Simulation summary

We ran DFT (r2SCAN) on tetragonal FePdAgAu (P4mm, #99) and found that its free-carrier plasma frequency is 6.07 eV, its Fermi velocity vF (rms) is 6.31 ×10⁵ m/s, its electrical resistivity times electron MFP is 11.0 ×10⁻¹⁶ Ω m², its ħω_p,min is 5.98 eV, its largest intraband plasma frequency is 6.11 eV and its product of resistivity and electron mean free path along the most favourable axis is 10.1 ×10⁻¹⁶ Ω m².

When electrons in CsH2PO4 (P21) is calculated with r2SCAN + SOC, the Seebeck coefficient S at T = 300 K and doping concentration 1e+18 cm⁻³ is -398 μV/K, the Seebeck coefficient S at T = 300 K and doping concentration 1e+19 cm⁻³ is -208 μV/K and the Seebeck coefficient S at T = 300 K and doping concentration 1e+20 cm⁻³ is -66 μV/K.

We ran DFT (r2SCAN) on AgAu7 (Fm-3m) and found that its volume per atom is 17.5 Å^3/atom.

We ran DFT (LDA) on Sn2SSe3 (Cm) and found that its harmonic average of the effective mass of holes over crystal directions is 0.462 mₑ.

When monoclinic Rb2LiLaBr6 (P21/c, #14) is calculated with r2SCAN+rVV10, the first-neighbor distance r(Li–Br) is 2.72 angstrom, the first-neighbor distance r(La–Br) is 2.92 angstrom and the first-neighbor distance r(Rb–Br) is 3.43 angstrom.

We ran BEEF-vdW on cubic In4SnS4 (Pa-3, #205) (in the In4SnSe4 lattice) and found that its calculated minimum vertical band gap is 0.844 eV.

We ran hybrid DFT (HSE06) on triclinic C12H16ClN5O2S (P-1, #2) and found that its calculated direct band gap is 3.64 eV and its calculated E_gap with SO coupling is 3.62 eV.

When the TiAl3-type NbGa3 (101)/monoclinic scandium tantalate (010) contact is calculated with r2SCAN+rVV10 with HSE06 band edges (remark: this method failed a lab check: a barrier's change between two metals on one substrate), the Schottky barrier height for electrons is 1.12 eV and the Schottky barrier height for holes is 4.67 eV.

When rhombohedral HfH2Po (R3m, #160) is calculated with DFT (r2SCAN), the calculated direct band gap is 0.90 eV and the calculated E_gap with SO coupling is 0.10 eV.

When Cs4V2O7 (C2/m) is calculated with DFT (r2SCAN), the electron effective mass m* is 6.70 mₑ.

We ran DFT (r2SCAN) on tetragonal Ga5Al4 (I4/mmm, #139) and found that its ε″ (interband, 0.5 eV) is 269, its ε″ (interband, 0.75 eV) is 97, its ε″ (interband, 1 eV) is 69, its ε″ (interband, 1.25 eV) is 40, its ε″ (interband, 1.5 eV) is 33 and its ε″ (interband, 2 eV) is 18.

When ThRh3As2 (C2/m) is calculated with DFT (r2SCAN), the K0 is 179 GPa.

We ran r2SCAN+rVV10 shifted to the HSE06 gap on orthorhombic TlBr and found that its n∞ is 2.34, its ε∞ is 5.49, its n(589 nm) is 2.51, its double refraction at long wavelengths is 0.117, its Δn(589 nm) is 0.161 and its optical absorption edge at 1 μm⁻¹ (direct transitions only) is 2.76 eV. Experiment gives TlBr (CsCl type, Pm-3m) an electronic permittivity of 5.41. Experiment gives TlBr (Pm-3m) a refractive index of 2.338 (at 9980 nm, 318 K).

We ran DFT (r2SCAN) on Ru3Al2Sn (P4/mmm) and found that its free-carrier plasma energy without interband screening is 6.50 eV, its smallest eigenvalue of the unscreened plasma frequency tensor is 6.20 eV, its energy of the lowest plasmon mode is 21.51 eV, its solar absorptance αs (opaque) is 43 %, its luminous transmittance T_lum for a 10 nm thin film is 38 % and its width of the hyperbolic region is 0.00 eV.

We ran r2SCAN+rVV10 on monoclinic K3PuSe4 (P2/c, #13) and found that its unsigned on-site spin magnetic moment (Pu, w/ SOC) is 3.70 Bohr magnetons and its unsigned on-site spin magnetic moment (Se, w/ SOC) is 0.18 Bohr magnetons.

We ran DFT (r2SCAN) on monoclinic La2Mg2Ru (C2/c, #15) and found that its free-carrier plasma energy without interband screening is 2.73 eV, its smallest eigenvalue of the unscreened plasma frequency tensor is 2.25 eV, its energy of the lowest plasmon mode is 12.42 eV, its negative of the ratio of the real to the imaginary part of the permittivity at 633 nm is 0.05, its solar absorptance αs (opaque) is 41 % and its luminous transmittance T_lum for a 10 nm thin film is 25 %.

We ran r2SCAN with HSE06 band edges on the point defect Al_Ti in triclinic Ca2TiSnSi2O10 (P-1, #2) and found that its ZPL position for electron capture by a center of charge 0 is 3.10 eV, its relaxation energy E_rel (electron capture, initial charge 0) is 1.34 eV, its avg. phonon energy (e⁻ capture at q = 0) is 64 meV, its lower bound to the Huang-Rhys S factor for electron capture at a centre in charge state 0 is 21.1, its classical electron capture barrier ΔEb (initial charge 0) is 0.58 eV and its peak emission energy Eem for electron capture at charge 0 (if radiative) is 1.76 eV.

When La3AlO (Pm-3m) is calculated with DFT (r2SCAN), the length of lattice vector a is 5.033 angstrom, the volumetric mass density is 5.989 g/cc, the mean nearest-neighbor separation is 2.725 angstrom and the avg. distance from Al to its 12 NNs is 3.559 angstrom. In experiments on La3AlO (Pm-3m), a = 5.032 Å (X-ray powder diffraction).

When tetragonal Sr2AgSn8 (P4/mmm, #123) is calculated with DFT (r2SCAN), the C11 is 59.2 GPa, the C12 is 35.5 GPa, the C13 is 40.8 GPa, the C33 is 67.6 GPa, the C44 is 19.0 GPa and the C66 is 16.8 GPa.

We ran DFT (r2SCAN) on cubic ordered Hf0.5Zr0.5Mo2 (F-43m, #216) and found that its volume per atom is 18.1 Å^3/atom.

We ran DFT (r2SCAN) on cubic Mn2TiSi (Fm-3m, #225) and found that its real part ε1 of the complex permittivity for 633 nm light is 21 and its imaginary part of the dielectric function at 633 nm is 26.

When orthorhombic Sr3BiAs (Pmmn, #59) is calculated with r2SCAN+rVV10, the K0 is 35 GPa.

We ran DFT (r2SCAN) on monoclinic Y2AlGe6 (C2/m, #12) and found that its DOS at EF is 0.26 per eV per atom.

We ran DFT (r2SCAN) on monoclinic BaCrN3 (P21/m, #11) and found that its d ln M/d ln V is 1.68 and its bulk modulus (K) is 86.2 GPa.

We ran DFT (r2SCAN) on tetragonal Ca2NbIr4Ge3 (P-4m2, #115) and found that its Ca-site Vzz is 0.42 ×10²¹ V/m², its Ca quadrupolar asymmetry parameter ηQ is 0.76, its absolute value of eQV_zz/h at the calcium nucleus is 0.415 MHz, its highest ν_NQR(Ca) is 0.083 MHz and its Nb quadrupolar asymmetry parameter ηQ is 0.00.

We ran PET-OMat-S (machine-learned potential) on tetragonal Nb5Mn4Co (P4/mmm, #123) and found that its formation energy is -0.11 eV/atom.

When Hf2CuAs (P21/m) is calculated with DFT (r2SCAN), the ε″ (interband, 0.5 eV) is 33, the ε″ (interband, 0.75 eV) is 29, the ε″ (interband, 1 eV) is 20, the ε″ (interband, 1.25 eV) is 16, the ε″ (interband, 1.5 eV) is 13 and the ε″ (interband, 2 eV) is 13.

When monoclinic AgZn2WO6 (P21/c, #14) is calculated with DFT (r2SCAN), the calculated band gap Eg is 0.35 eV.

We ran WC on ordered Hf0.5Zr0.5O2 (Cmmm, #65) (under an applied pressure of 6 GPa) and found that its calculated band gap Eg is 3.68 eV.

When triclinic RbSb2Te4 (P-1, #2) is calculated with r2SCAN+rVV10, the occupied Te 5s band center relative to the valence band maximum is -10.85 eV, the 5p-projected electron count per Te site in the occupied bands is 4.4 and the occupied Te 5p band center relative to the valence band maximum is -2.29 eV.

When orthorhombic BaZr2S4 (Cmcm, #63) is calculated with DFT (r2SCAN), the ε″ (interband, 0.5 eV) is 24, the ε″ (interband, 0.75 eV) is 12, the ε″ (interband, 1 eV) is 5.2, the ε″ (interband, 1.25 eV) is 3.6, the ε″ (interband, 1.5 eV) is 4.5 and the ε″ (interband, 2 eV) is 7.6.

We ran r2SCAN+rVV10 on tetragonal BaIrGa (P4/nmm, #129) and found that its ε″ (interband, 0.5 eV) is 6.6, its ε″ (interband, 0.75 eV) is 32, its ε″ (interband, 1 eV) is 32, its ε″ (interband, 1.25 eV) is 22, its ε″ (interband, 1.5 eV) is 29 and its ε″ (interband, 2 eV) is 15.